formula	space group	case	theory	remark	result	experiment
a-Zr0.77Al0.23OxNy (N/(N+O) = 0.28)	-	-	r²SCAN+rVV10	a learned potential made the glass	dens. 5.07 g/cm³	-
InGa2AlO6	C2/m	-	r²SCAN+rVV10	-	mass per unit volume 5.74 g/cm³; E_compound − E_competing phases 46 meV per atom; cohesive energy (E_coh) 5.30 eV atom⁻¹	-
a-SiO2-Al2O3-Y2O3 (19.7 mol% Al2O3 and 11.8 mol% Y2O3, balance SiO2)	-	-	r²SCAN+rVV10	a learned potential made the glass	dens. 3.17 g/cm³	-
HfTi3P4	P3m1	-	r2SCAN	-	mass per unit volume 5.74 g/cm³; E_compound − E_competing phases 7 meV per atom; cohesive energy (E_coh) 5.58 eV atom⁻¹; electronic density of states at the Fermi level N(EF) 0.37 per eV per atom	-
Sc2SnO2	I4/mmm	-	r2SCAN	-	mass per unit volume 4.68 g/cm³; E_compound − E_competing phases 82 meV per atom; cohesive energy (E_coh) 6.08 eV atom⁻¹; electronic density of states at the Fermi level N(EF) 0.17 per eV per atom	-
LiGaO2	P212121	-	r2SCAN	-	mass per unit volume 4.16 g/cm³; E_compound − E_competing phases 9 meV per atom; cohesive energy (E_coh) 4.73 eV atom⁻¹	LiGaO2 (orthorhombic, class 2mm, Pna21): density 4.19 g/cm³
La3Au2	P4/mbm	-	r2SCAN	-	mass per unit volume 9.200 g/cm³; average nearest-neighbor distance 3.194 Å; a-axis length 8.518 Å; lattice constant c 4.034 Å; d_min(Au–any atom) 3.097 Å	a = 8.431, c = 4.062 Å (single crystal, 295 K, single-crystal X-ray diffraction)
MgIn2Te4	R-3m	-	r²SCAN+rVV10	-	mass per unit volume 5.34 g/cm³; cohesive energy (E_coh) 3.04 eV atom⁻¹	MgIn2Te4 (β-Cu2HgI4 type, I-42m): density 5.39 g/cm³
a-ZrO2-Ga2O3-TiO2 (13.6 mol% Ga2O3 and 12.5 mol% TiO2, balance ZrO2)	-	-	r²SCAN+rVV10	a learned potential made the glass	mass density ρm 5.261 g/cm³; Young's modulus E 130.483 GPa; mean cationic coordination number ⟨CN⟩ 5.995; mean nearest-neighbour bond distance 2.070 Å; energy of formation from the elements -3.261 eV atom⁻¹	-
rock-salt GaTe	-	+0.75% strain applied along the [001] axis	r2SCAN	-	mass per unit volume 6.495 g/cm³; average nearest-neighbor distance 2.923 Å; minimum first-shell coordination distance d_min of Te 2.923 Å; maximum first-shell bond length around tellurium 2.952 Å; ⟨ε⊥⟩ -0.238 %	unstrained GaTe (monoclinic, C2/m): density 5.44 g/cm³
AuInHfO5	P4212	-	r2SCAN	-	mass per unit volume 10.34 g/cm³; E_compound − E_competing phases 126 meV per atom; cohesive energy (E_coh) 5.23 eV atom⁻¹	-
ZrNH	Pnma	-	r2SCAN	-	mass per unit volume 6.39 g/cm³; E_compound − E_competing phases -22 meV per atom; cohesive energy (E_coh) 5.60 eV atom⁻¹	-
NaLi2BP2O8	P-1	-	r²SCAN+rVV10	-	mass per unit volume 2.73 g/cm³; E_compound − E_competing phases -8 meV per atom; cohesive energy (E_coh) 5.46 eV atom⁻¹	density 2.684 g/cm³ (triclinic, single crystal, from X-ray cell)
a-HfO2-Al2O3-SiO2 (23.5 mol% Al2O3 and 19.8 mol% SiO2, balance HfO2)	-	-	r²SCAN+rVV10	a learned potential made the glass	mass density ρm 6.308 g/cm³; Young's modulus E 131.674 GPa; mean cationic coordination number ⟨CN⟩ 5.359; mean nearest-neighbour bond distance 1.954 Å; energy of formation from the elements -3.401 eV atom⁻¹	-
FeRhSi	Pnma	-	r2SCAN	-	mass per unit volume 8.04 g/cm³; E_compound − E_competing phases 102 meV per atom; cohesive energy (E_coh) 5.42 eV atom⁻¹; electronic density of states at the Fermi level N(EF) 0.47 per eV per atom	-
amorphous Zr41Hf37La22 oxide	-	-	r²SCAN+rVV10	a learned potential made the glass	dens. 7.02 g/cm³	-